When TiGa3 (I4/mmm) is measured, the volume is 15.67 Å³/atom (diffraction). We ran DFT-r2SCAN on D022-TiGa3 and found that its volume per atom is 15.4 Å^3/atom. When YScN2 (P3m1) is calculated with DFT-PBEsol, the volume per atom is 15.1 Å^3/atom.